First-principles data

CsGa3S5 (space group P21/c) by r2SCAN+rVV10 -> calculated least direct gap 3.33 eV
NaMo2O2(PO4)(P2O7) (space group P-1) by r2SCAN+U -> calculated least direct gap 2.85 eV
ThScAu2InSn (space group P-4m2) by HSE06 -> calculated least direct gap 0.38 eV
Rb3TiCl6 (space group P-1) by HSE06 -> calculated least direct gap 2.83 eV
scheelite-type ZrGeO4 by PBE0 -> calculated least direct gap 6.74 eV, density 6.07 g/cm³, energy above competing phases -16 meV/atom
PbGaO(BO3) (space group Pnma) by HSE06 -> calculated least direct gap 4.45 eV, calculated band gap with spin-orbit coupling 4.16 eV
Sn5O2(PO4)2 (space group P-1) by HSE06 -> calculated least direct gap 3.54 eV, calculated band gap with spin-orbit coupling 3.53 eV, calculated least direct gap with spin-orbit coupling 3.53 eV
SrSi6N8 (space group Imm2) by HSE06 -> calculated least direct gap 4.86 eV
HoMoB4 (space group Pbam) by HSE06 (remark: 4f levels left out) -> calculated least direct gap 0.63 eV
Rb3Pb2USe6 (space group C2/m) by HSE06 -> calculated least direct gap 1.89 eV
marcasite-type RuSb2 (space group Pnnm), on the r2SCAN structure by mBJ -> calculated least direct gap 0.55 eV [measured: smallest direct gap 0.79 eV (orthorhombic marcasite-type, single crystal, along c, infrared reflectivity)]
Y3CoO6 (space group Cmc2_1) by r2SCAN+U -> calculated least direct gap 2.01 eV